DFT results

Crystal & Symmetry & Case & Theory & Remark & Result & observed \\
\hline
ScZrZn & I4mm, no. 107 & - & r²SCAN & - & CIE L* 79; a* coordinate in CIELAB color space 3; b* -1; C* (CIELAB color) 3 & - \\
zincblende MgTe & - & - & HSE06 & - & V/N 33.8 Å^3/atom & MgTe (P63mc): volume = 32.42 Å³/atom (diffraction) \\
Si$_{20}$B$_{10}$Na$_{10}$O$_{60}$ glass & - & - & r2SCAN+rVV10 & a learned potential made the glass; the cells have voids & minimum thermal conductivity at 300 K (Cahill-Pohl model) 0.92 W/m-K; glass-limit thermal conductivity from Cahill's formula for T ≫ Θ$_D$ 1.0 W/m-K; v$_L$ 4.95 km s⁻¹; transverse sound velocity v$_t$ 2.85 km s⁻¹ & - \\
In$_2$CS & I$\bar{4}$2d, no. 122 & - & PET-OMat-S+D3(BJ) (machine-learned potential) & - & frequency of the lowest Γ-point optical mode (negative values denote imaginary frequencies) 68.86 1/cm & - \\
Mg$_3$Se$_2$S & Cc, no. 9 & F substitutional on S & r2SCAN+rVV10 with HSE06 band edges & - & E$_{ZPL}$ (hole capture, initial charge 0) 3.06 eV; relaxation energy E$_{rel}$ (hole capture, initial charge 0) 0.85 eV; mean phonon energy of the q → q + 1 hole-capture transition with q = 0 30 meV; lower limit of the Huang-Rhys parameter for hole capture at q = 0 28.2; classical activation barrier to radiationless hole capture at a centre of charge 0 1.42 eV; luminescence band maximum for radiative capture of a hole by the defect with charge 0 2.20 eV & - \\
Zn$_2$SiO$_4$ & I$\bar{4}$2d, no. 122 & - & r²SCAN & - & electronic contribution to the dielectric constant 3.22; phonon contribution to the static permittivity 5.71; real part of the refractive index 1.79; n$_{max}$ − n$_{min}$ 0.020; electronic zero-frequency reflectivity R(0) 0.081; α$_e$ 8.04 Å³ per formula unit & Zn2SiO4 (rhombohedral, R-3): size of the birefringence = 0.02; Zn2SiO4 (β): refractive index = 1.7 (at 589 nm, mean index) \\
Cd$_6$MgS$_7$ & R3m, no. 160 & - & PBEsol & - & harmonic average of the effective mass of holes over crystal directions 0.365 m0; modulus of rigidity (Hill average) 17.66 GPa; Young's modulus (Voigt–Reuss–Hill average) 48.30 GPa; c$_{11}$ 90.47 GPa; c$_{12}$ 48.92 GPa & - \\
CoAl$_3$ & Pnma, no. 62 & - & r²SCAN & - & modulus of rigidity 57 GPa; elastic modulus (E) 148 GPa & - \\